{"compound": "CaZnSbH", "space_group": "P3m1", "method": "r2SCAN meta-GGA", "V/N [Å³/atom]": 20}
{"compound": "Y2Pd9In", "space_group": "P4/mmm", "method": "r2SCAN meta-GGA", "V/N [Å³/atom]": 17}
{"compound": "ordered Ba0.5Sr0.5ZnOSe", "space_group": "P3m1", "method": "r2SCAN meta-GGA", "V/N [Å³/atom]": 22}
{"compound": "BaZrO3", "space_group": "I4/mcm", "method": "r2SCAN meta-GGA", "V/N [Å³/atom]": 15, "experiment": "BaZrO3 (Pm-3m): volume = 14.73 Å³/atom (diffraction)"}
{"compound": "Ba2YInSe5", "space_group": "Cmc2_1", "method": "PBE0", "V/N [Å³/atom]": 30, "experiment": "volume = 29.37 Å³/atom (153 K, diffraction)"}
{"compound": "Na3RbAg2Bi2", "space_group": "Pm", "method": "DFT (PBEsol)", "V/N [Å³/atom]": 30}
{"compound": "Ba2SnP2", "space_group": "P2_1/c", "method": "r2SCAN meta-GGA", "V/N [Å³/atom]": 32}
{"compound": "PbH4Se", "space_group": "Cmcm", "method": "r2SCAN+rVV10", "V/N [Å³/atom]": 17}
{"compound": "ZnNi4O8", "space_group": "R-3m", "method": "r2SCAN+U", "V/N [Å³/atom]": 11}
{"compound": "Cu5V2O10", "space_group": "P-3m1", "method": "r2SCAN+U", "V/N [Å³/atom]": 17, "experiment": "Cu5V2O10 (P21/c): volume = 11.50 Å³/atom (diffraction)"}
{"compound": "La6FeBi2", "space_group": "P-62m", "method": "r2SCAN+rVV10", "V/N [Å³/atom]": 32}
{"compound": "rhombohedral Cr2Se3", "space_group": "R-3", "system": "-2% biaxial strain in the (0001) plane", "method": "SevenNet-l3i5 (machine-learned potential)", "V/N [Å³/atom]": 20, "experiment": "unstrained Cr2Se3 (R-3): volume = 19.49 Å³/atom (diffraction)"}